gamma-TiAl | PBEsol | average DOS within approximately ±0.2 eV of the Fermi level 0.897 states/eV per atom | mean Fermi speed 3.743 10⁵ m/s | energy relative to the P3m1 phase -309.5 meV per atom
CsCl-type ScRu, -0.5% biaxial strain in the (001) plane | PBEsol+SOC | average DOS within approximately ±0.2 eV of the Fermi level 0.902 states/eV per atom | mean Fermi speed 5.205 10⁵ m/s
alpha-Ti (space group P6₃/mmc), +1.6% biaxial strain in the (0001) plane, other dimensions held | PBEsol | average DOS within approximately ±0.2 eV of the Fermi level 1.092 states/eV per atom | mean Fermi speed 2.708 10⁵ m/s | directionally averaged bare plasma frequency 3.891 eV | bare in-plane plasma frequency ω_p,ab 3.914 eV | c-axis unscreened plasma energy 3.843 eV | direction-averaged resistivity scaling figure of merit (ρ_0λ) 11.49 10⁻¹⁶ Ω m² [experiment: unstrained Ti (P63/mmc): plasma energy = 2.52 eV (Drude fit by eye to infrared optical constants)]
orthorhombic AgAl₃ (space group Cmmm) | PBE | average DOS within approximately ±0.2 eV of the Fermi level 0.358 states/eV per atom
B2 ScMg (space group Pm-3m) | LDA | average DOS within approximately ±0.2 eV of the Fermi level 1.233 states/eV per atom | mean Fermi speed 2.953 10⁵ m/s | directionally averaged bare plasma frequency 4.258 eV | direction-averaged resistivity scaling figure of merit (ρ_0λ) 9.779 10⁻¹⁶ Ω m²
rhombohedral RuNi(101̄0) surface (space group R3̄m), 5.2 Å film | PBE | average DOS within approximately ±0.2 eV of the Fermi level 1.871 states/eV per atom
rocksalt TiC, at 12 GPa | PBEsol | average DOS within approximately ±0.2 eV of the Fermi level 0.145 states/eV per atom | Voigt–Reuss–Hill shear modulus 208.7 GPa | Young's modulus E in the Hill approximation 513.1 GPa | elastic constant C11 662.7 GPa | elastic constant C12 142.2 GPa | elastic constant C44 180.0 GPa [experiment: TiC (Fm-3m) at ambient pressure: shear modulus = 184 GPa, Young's modulus = 440 GPa, C11 = 500 GPa; TiC (cubic, Fm-3m) at ambient pressure: C12 = 113 GPa (single crystal, 298 K), C44 = 175 GPa (single crystal, 298 K)]
Li2CuGe (space group F-43m) | rVV10 | average DOS within approximately ±0.2 eV of the Fermi level 0.273 states/eV per atom | mean Fermi speed 9.057 10⁵ m/s